Formula & Symmetry & Method & Remark & Enthalpy of formation [eV per atom] & measured \\
\hline
PbBeZn$_{2}$Te$_{4}$ & P3m1, no. 156 & BEEF-vdW & - & -0.3 & - \\
AlN & F-43m & vdW-DF3-opt2 & - & -1.6 & AlN (P63mc): formation enthalpy = -318 kJ/mol (298 K, Kubaschewski thermochemical tables) \\
orthorhombic AlCuTeSe & I2$_1$2$_1$2$_1$, No. 24 & r2SCAN & - & -0.6 & - \\
CeTh5S6 & C2/m & r2SCAN & - & -2.1 & - \\
rhombohedral CuTePSe & R3m, No. 160 & SCAN+rVV10 & - & 0.1 & - \\
tetragonal Ni$_4$Fe$_2$AlMgC$_2$ & I4/mmm, No. 139 & PBEsol & - & -0.2 & - \\
1T-CrTe2 & P-3m1 & r2SCAN+rVV10 & - & -0.4 & - \\
cubic WKCsBr$_6$ & F$\bar{4}$3m, No. 216 & PBEsol & doubtful: a missing or small moment may come from starting with too little spin, or none & -1.2 & - \\
tetragonal Au$_2$LaGe$_2$ & I4/mmm, No. 139 & vdW-DF2 & - & -0.5 & - \\
tetragonal Pt$_2$NbTi & P4/mmm, No. 123 & r2SCAN & - & -0.8 & - \\
trigonal HgCdZnS$_3$HCl & P3m1, No. 156 & HSE06+D3 & - & -0.6 & - \\
monoclinic Ag$_{10}$Te$_4$SeS & C2, No. 5 & r2SCAN & - & 0.0 & - \\
tetragonal Mg$_2$NaRbP$_2$ & P4mm, No. 99 & HSE06 & - & -0.7 & - \\
orthorhombic Li$_2$Ge$_4$O$_9$ & Pca2$_1$, No. 29 & vdW-DF-cx & doubtful: it includes the strain energy of another functional's geometry & -1.8 & - \\
tetragonal NiAuBaAs$_2$ & I$\bar{4}$m2, No. 119 & AM05 & - & -0.5 & - \\
Mg3Cd & P63/mmc & BEEF-vdW & - & -0.1 & formation enthalpy = -22.6 kJ/mol for Mg3Cd (DO19) \\